First-principles data

| crystal | space group | system | method | remark | result | experimental value |
|---|---|---|---|---|---|---|
| Na3HTe | Pnma | - | r²SCAN's bands fitted to HSE06's (with spin-orbit coupling) | - | band gap of the bands used, in HSE06 with spin-orbit coupling 3.10 eV | - |
| fluorite-type cobalt disilicide | Fm-3m | - | DFT-LDA | - | volume 12.3 Å³/atom | volume 12.87 Å³/atom (diffraction) |
| Ti5Ir4Pd | P4/mmm | - | r²SCAN | - | plasma frequency 3.94 eV; rms Fermi velocity 3.29 ×10⁵ m/s; resistivity times mean free path 11.3 ×10⁻¹⁶ Ω m²; lowest plasma frequency 2.81 eV; highest plasma frequency 4.40 eV; resistivity times mean free path along best axis 9.04 ×10⁻¹⁶ Ω m² | - |
| GaCo2ScY | Imm2 | - | r²SCAN | - | log moment slope with log volume 3.36; hydrostatic bulk modulus 93.6 GPa | - |
| Ni5ZrP2 | Immm | - | r²SCAN | - | interband ε2 (3 eV) 13; interband ε2 (5 eV) 7.7 | - |
| MgZr3 | Pmmn | - | PET-OMAD-S (machine-learned potential) | - | shear modulus (Hill average) 35.78 GPa; Young's modulus (Hill average) 93.43 GPa; Poisson's ratio (Hill average) 0.306; longitudinal speed of sound in a polycrystal 4.747 km/s; transverse speed of sound in a polycrystal 2.511 km/s; elastic Debye temperature 299.1 K | - |
| Ag6Cs4S5 | P31m | - | r²SCAN + spin-orbit coupling | - | valence spin splitting 0.00 meV; conduction spin splitting 0.00 meV | - |
| SnMg4SiO8 | P3m1 | +2% strain along the [1-100] axis, no transverse cell relaxation | PET-OMAD-S (machine-learned potential) | - | energy relative to the unstrained cell 1.843 meV/atom; uniaxial stress, positive in tension 2.408 GPa | - |
| Si0.71875Ge0.28125/Si0.78125Ge0.125Sn0.09375 heterojunction (substrate: Si(001)) | - | - | HSE06 + spin-orbit coupling | - | electron barrier from the first layer into the second -0.077 eV; hole barrier from the first layer into the second -0.220 eV; calculated first layer's gap 0.915 eV; calculated second layer's gap 0.618 eV | - |
| Sn3TeS8 | R-3m | - | r²SCAN+rVV10 | - | electron mass (in the ab plane) 0.38 m_e; electron mass (along c) 0.62 m_e | - |
| ScHf3 | Cmcm | (021) surface | r²SCAN | - | surface energy 1.98 J/m2 | - |
| Pb7SSe5Te | R3m | +3% strain along the [0001] axis, no transverse cell relaxation | GFN1-xTB (tight binding) | - | energy relative to the unstrained cell 5.223 meV/atom; uniaxial stress, positive in tension 2.000 GPa | - |
| PbGaZnSb3 | Imm2 | - | r²SCAN+rVV10 | - | density 6.27 g/cm³; energy above competing phases 78 meV/atom; cohesive energy 2.73 eV/atom; states at Fermi level 0.07 per eV per atom | - |
| NiNb4 | Fmmm | - | SevenNet-0 (machine-learned potential) | - | volume 16.8 Å³/atom | - |
| GeIrF8 | P-31m | - | r²SCAN+rVV10 | - | largest atomic moment 1.20 μB; magnetisation 0.00 T; lead of parallel spins over the best other order -7 meV per magnetic atom | - |
| Cmce Ga(100) on R-3m Al4C3(0001) | - | - | r²SCAN+rVV10 | this method failed a lab check: work of separation | work of separation 0.796 J/m² | - |
| Zn3HfSc2 | P-3m1 | - | r²SCAN | - | elastic constant (C11) 187 GPa; elastic constant (C12) 60.4 GPa; elastic constant (C13) 38.8 GPa; elastic constant (C33) 207 GPa; elastic constant (C44) 44.2 GPa; elastic constant (C14) 26.2 GPa | - |
| MgGeTeO6 | P-31c | magnesium vacancy defect | r²SCAN with HSE06 band edges | - | zero phonon line (electron capture at charge -1) 3.00 eV; relaxation energy (electron capture at charge -1) 1.26 eV; mean phonon energy (electron capture at charge -1) 68 meV; lower bound on the Huang Rhys factor (electron capture at charge -1) 18.5; classical barrier to nonradiative capture (electron capture at charge -1) 0.60 eV; emission peak if radiative (electron capture at charge -1) 1.74 eV | - |
| Ta4CoP | P4/mcc | (100) surface, ending in P over Ta and, on the other side, ending in Ta over Ta and Co | r²SCAN | - | mean surface energy 2.72 J/m²; mean tensile surface stress averaged over directions 2.4 N/m | - |
| CrCu2Se4 | I-42m | - | r²SCAN+rVV10 and r²SCAN | - | elastic constant (C11) 93.8 GPa; elastic constant (C12) 19.2 GPa; elastic constant (C13) 14.7 GPa; elastic constant (C33) 34.0 GPa; elastic constant (C44) 12.7 GPa; elastic constant (C66) 21.8 GPa | - |
| CeMn(AsO4)2 | I-4m2 | - | r²SCAN+U | - | mean field temperature 7.2 K; Curie Weiss temperature -8.8 K; magnon bandwidth 0.83 meV; fastest magnon speed 0.62 km/s; slowest magnon speed 0.07 km/s | - |
| Hf3Te2(001)/Rh2O3(100) junction | - | - | r²SCAN+rVV10 | this method failed a lab check: work of separation | work of separation 1.25 J/m² | - |
| ZnAu2CuMg2Sc2 | P-4m2 | - | r²SCAN | - | states at Fermi level with spin-orbit coupling 0.51 per eV per atom | - |
| Zn6Ag3Au2(100) slab | C2/m | slab thickness = 12.5 Å | r²SCAN+SOC | - | density of states within about 0.2 eV of the Fermi level 0.277 states/eV per atom | - |
| Mn2FeB2 | P4/mbm | - | r²SCAN | - | field gradient Vzz (Mn) -2.25 ×10²¹ V/m²; field gradient's asymmetry (Mn) 0.37; quadrupole coupling size (Mn) 18.0 MHz; highest NQR line (Mn) 5.25 MHz; field gradient Vzz (Fe) -0.52 ×10²¹ V/m²; field gradient's asymmetry (Fe) 0.00 | - |
| Y4PTe3 | Cmmm | - | r²SCAN+rVV10 | - | elastic constant (C44) 27.9 GPa; elastic constant (C55) 74.8 GPa; elastic constant (C66) 28.4 GPa | - |
| TiSi2O6 | C2/c | temperature: 300, mass of: Si, mass: 72.6 | Boltzmann equation in r²SCAN, with Si's mass set to 72.6 | - | mean lattice thermal conductivity at 300 K by the Boltzmann equation in r2SCAN, with one element's mass changed 9.92 W/(m K); lattice thermal conductivity in its best direction at 300 K by the Boltzmann equation in r2SCAN, with one element's mass changed 13.54 W/(m K); lattice thermal conductivity in its worst direction at 300 K by the Boltzmann equation in r2SCAN, with one element's mass changed 8.10 W/(m K); ratio of the best direction's lattice thermal conductivity to the worst's at 300 K by the Boltzmann equation in r2SCAN, with one element's mass changed 1.67; mean lattice thermal conductivity with one isotope of each element at 300 K by the Boltzmann equation in r2SCAN, with one element's mass changed 9.98 W/(m K); mean width of the phonons, as a share of their frequency, at 300 K by the Boltzmann equation in r2SCAN, with one element's mass changed 1.30 % | - |
| Mn2CrVSe6 | R3 | - | r²SCAN | - | site moments (Cr) 3.04 μB; site moments (V) 2.00 μB | - |
| AuCu2AsSe4 | I-42m | - | HSE | - | calculated band gap 0.00 eV | - |
| Ba2Zn2SnAs4 | C2/m | - | r²SCAN+rVV10 | - | states at Fermi level with spin-orbit coupling 0.05 per eV per atom | - |
| Fe2CuIO6 | R3 | lattice parameters set to CuNi2IO6 values | r²SCAN | - | net magnetic moment 1.00 μB/atom | - |
| InNbTi6 | Pm-3 | - | r²SCAN | - | largest spin moment within a sphere 0.52 μB | - |